## Na2LiNb3Rh3In3 in Imm2
r²SCAN+SOC results
atomic volume: 16.6 Å³ per atom

## Ba3Mn2FeO9 in P3m1, -0.75% biaxial strain in the (0001) plane
MACE-MPA-0 (machine-learned potential) results
remark: doubtful
atomic volume: 12.9 Å³ per atom

## hafnium germanide (Hf₂Ge) in I4/mcm, -1% [110] uniaxial strain
r2SCAN results
atomic volume: 19.1 Å³ per atom

## TiZr3SSe7 in P3m1
HSE06+D3 results
atomic volume: 24.7 Å³ per atom

## tantalum monophosphide in R3m
HSE06 results
atomic volume: 15.8 Å³ per atom

## Ag2Sn3SiAs6 in P1
r2SCAN results
atomic volume: 26.3 Å³ per atom

## YMg5Zn14O(OH)20F19 in P1
r2SCAN results
atomic volume: 9.1 Å³ per atom

## CuMg2AlS4 in I-4
r²SCAN+D4 results
atomic volume: 20.2 Å³ per atom

## CaGe2As2 in R-3m
HSE06+D3 results
atomic volume: 21.2 Å³ per atom

## calcium nickel antimonide (CaNi₂Sb₂) in I4/mmm
r2SCAN results
atomic volume: 20.2 Å³ per atom

## intermetallic LaOsAl₄ in Pmma
MACE-MPA-0 (machine-learned potential) results
atomic volume: 19.2 Å³ per atom

## NpSeF in P-6m2
r2SCAN results
atomic volume: 20.3 Å³ per atom

## C₁₄H₁₂ClIN₂O₄ in P-1
r²SCAN+rVV10 results
atomic volume: 10.9 Å³ per atom

## CrF3 in P4/mbm
r²SCAN+U results
atomic volume: 13.1 Å³ per atom

## Pb2Mg2S3Se in R-3m
PBEsol results
atomic volume: 22.1 Å³ per atom

## calcium palladium germanide (Ca₂Pd₆Ge) in P-3m1
r2SCAN results
atomic volume: 17.9 Å³ per atom

## gallium aluminum arsenide (Ga₃Al₂As₅) in I-4m2
PBEsol+D3(BJ)+SOC results
atomic volume: 22.1 Å³ per atom

## intermetallic NiPt₃ in P4/mmm
PET-OMat-S (machine-learned potential) results
remark: not the ground state
atomic volume: 14.4 Å³ per atom

## intermetallic HfBi in P4/nmm
r2SCAN results
atomic volume: 27.4 Å³ per atom

## gadolinium copper sulfide (GdCuS₂) in P2₁/c
r2SCAN results
atomic volume: 18.9 Å³ per atom
observed: volume = 18.79 Å³/atom (diffraction)

## vanadium molybdenum nitride (VMoN₂) in Amm2
PBEsol results
atomic volume: 9.1 Å³ per atom

## intermetallic La₄Pd₄CuAg in Pmmm, m/n superlattice, m = 1, n = 1
r2SCAN results
atomic volume: 23.9 Å³ per atom

## Li2LaYSe4 in P2/m
PET-MAD-S 1.6 (machine-learned potential) results
atomic volume: 24.5 Å³ per atom

## Sr3Au4Al2 in C2/m
r2SCAN results
atomic volume: 25.0 Å³ per atom

## SnSi3 in P-3m1, +3% uniaxial strain along [0001]
r2SCAN results
atomic volume: 24.0 Å³ per atom

## NiAs-type beryllium selenide, under 6 GPa
GFN1-xTB (tight binding) results
atomic volume: 14.3 Å³ per atom

## ScSbS in P4/nmm, +4.5% [001] uniaxial strain
PBEsol results
atomic volume: 21.8 Å³ per atom

## intermetallic Mg₃CoPd₂Sn₃ in P-62m
r2SCAN results
atomic volume: 18.0 Å³ per atom

## lithium tantalum oxide (Li₇TaO₆) in R3, (11-20) plane strained biaxially by -0.75%
r2SCAN results
atomic volume: 9.1 Å³ per atom

## KLaFeCl6 in P312
r2SCAN results
atomic volume: 30.6 Å³ per atom

## orthorhombic lanthanum scandium oxide in Pnma, (001) plane strained biaxially by +1.6%
SevenNet-0 (machine-learned potential) results
atomic volume: 13.8 Å³ per atom
observed: unstrained LaScO3 (Pnma): volume = 13.31 Å³/atom (diffraction)

## niobium tungsten selenide (Nb₃WSe₈) in Pm
optB86b-vdW results
atomic volume: 21.4 Å³ per atom